DFT results

We ran PBE on Sn2CuAg5 [Pmm2, no. 25] and found that its lowest zone-center optical phonon frequency (negative if imaginary) is 50.11 cm^-1.
We ran PET-MAD-S 1.6+D3(BJ) (machine-learned potential) on antifluorite Mg2Si (-0.8% biaxial strain in the (001) plane) and found that its E_strained − E_unstrained is 1.243 meV/atom and its mean in-plane stress σ∥ (positive = tensile) is -1.220 GPa.
We ran LDA+SOC on β-Pd3Mg [Pm-3m, no. 221] and found that its DOS near EF (about ±0.2 eV) is 0.929 states/eV per atom and its average electron speed at the Fermi level is 3.351 10⁵ m/s.
We ran r2SCAN on Ti2BiKO6 [P1, no. 1] and found that its clamped-ion dielectric permittivity ε(∞) is 5.57, its lowest optical phonon frequency is 32 cm^-1, its highest zone-centre phonon wavenumber with the longitudinal-optical (LO) correction is 865 cm^-1, its largest principal value of Z*(Ti) is 8.34 e and its greatest of the three principal refractive indices is 2.44.
We ran HSE06 on fluorite-type SrCl2 and found that its calculated lowest direct bandgap is 6.82 eV. Experiment gives it a band gap of 7.5 eV (Cl K and L2).
When LuTeI [P3m1, no. 156] is calculated with r²SCAN+rVV10, the calculated lowest direct bandgap is 2.82 eV.
When BeZnS2 [P3m1] (+3% biaxial strain in the (0001) plane, other dimensions held) is calculated with MS2, the calculated band gap Eg is 3.58 eV.
We ran r²SCAN+rVV10 on Ta3CN [Pnma, no. 62] (no spin) and found that its crystal density is 15.54 g/cm^3, its cohesion energy is 8.27 eV atom⁻¹ and its density of states at the Fermi energy is 0.355 per eV per atom.
When GaInLi2Cs4Cl12 [I4/mmm, no. 139] is calculated with PBE, the calculated band gap Eg is 0.93 eV.
We ran HSE06 on NaScBe4P4 [P-3m1] and found that its calculated lowest direct bandgap is 1.35 eV.
We ran r2SCAN on CrCsICl2 [I4/mcm, no. 140] and found that its crystal density is 4.04 g/cm^3, its energy above the convex hull of competing phases is 65 meV/atom, its cohesion energy is 3.12 eV atom⁻¹ and its density of states at the Fermi energy is 0.05 per eV per atom.
We ran PBE on MgDy [Pm-3m, no. 221] and found that its crystal density is 5.71 g/cm^3, its energy above the convex hull of competing phases is -13 meV/atom and its density of states at the Fermi energy is 1.39 per eV per atom.
When MgB2F8 [P1, no. 1] is calculated with r²SCAN+rVV10, the ε(0) is 4.0.
We ran r2SCAN on Ti4CN3 [I4/mmm, no. 139] and found that its crystal density is 5.29 g/cm^3, its energy above the convex hull of competing phases is -3 meV/atom, its cohesion energy is 6.82 eV atom⁻¹ and its density of states at the Fermi energy is 0.30 per eV per atom.
We ran a calculation of effective masses (r²SCAN on HSE06's structure, without spin-orbit coupling) on AlZnBO4 [I-4, no. 82] and found that its hole effective mass in the lightest direction is 7.02 m_0, its effective hole mass mh* along the direction of largest mass is 23.05 m_0, its splitting between the top two valence bands at the VBM is 0.23 eV, its smallest splitting between the lowest and next conduction bands near the conduction band minimum is 3.57 eV and its minimum VB1–VB2 splitting over states near the VBM is 0.10 eV.
We ran r2SCAN on UTeO6 [R-3, no. 148] and found that its E_f is -2.10 eV atom⁻¹.
When BaGaGeH [P3m1] is calculated with PBEsol, the elastic stiffness constant C33 is 63.28 GPa, the elastic stiffness constant C44 is 43.70 GPa, the Poisson's ratio from the Hill-averaged bulk and shear moduli is 0.189, the vL (polycrystal) is 4.228 km s⁻¹, the polycrystalline transverse sound velocity is 2.618 km s⁻¹ and the Debye temperature ΘD from the average sound velocity is 314.2 K.
We ran r²SCAN+rVV10 on Ba3SbF4 [P4/mmm, no. 123] and found that its cell volume per atom is 23.5 Å^3/atom.
We ran PBEsol on InLi [Pm-3m, no. 221] and found that its mean free path le of conduction electrons at room temperature is 9.282 nm.
We ran PBE on cubic CaZrO3 [Pm-3m] and found that its lowest zone-center optical phonon frequency (negative if imaginary) is -169.9 cm^-1, its mean electronic dielectric constant ε∞ is 4.624, its directionally averaged long-wavelength refractive index is 2.150 and its optical anisotropy Δn (ne − no) is 0.000. Measurements on CaZrO3 (orthorhombic perovskite, Pnma) find a refractive index of 2.06 (at 589 nm, greatest principal value).
When AlIr7 [P4/mmm, no. 123] is calculated with r2SCAN, the crystal density is 20.15 g/cm^3, the cohesion energy is 6.89 eV atom⁻¹ and the density of states at the Fermi energy is 0.649 per eV per atom.
When PdCa [Pm-3m, no. 221] (on the lattice of CaCd) is calculated with PBEsol, the DOS near EF (about ±0.2 eV) is 0.426 states/eV per atom, the average electron speed at the Fermi level is 6.645 10⁵ m/s, the Hill shear modulus is 12.00 GPa, the E_Hill is 29.06 GPa, the elastic stiffness constant C11 is 37.08 GPa and the elastic stiffness constant C12 is 6.56 GPa.
When HF with acetic acid, 200 °C, 15000 Pa is calculated with B3LYP-D3(BJ) saddle energies with OrbMol vibrations in Eyring rates (remark: the pressure is the additive's, beside 1,000 Pa of HF), the additive's share of the nitride etching rate is 0.97, the log10 nitride ER (nm/min) is -1.54 and the base-10 logarithm of the selectivity for nitride is 3.96.
We ran HSE06+D3 on TiZnBi2O6 [I4mm, no. 107] and found that its magnetic moment per atom is 0.00 μB/atom.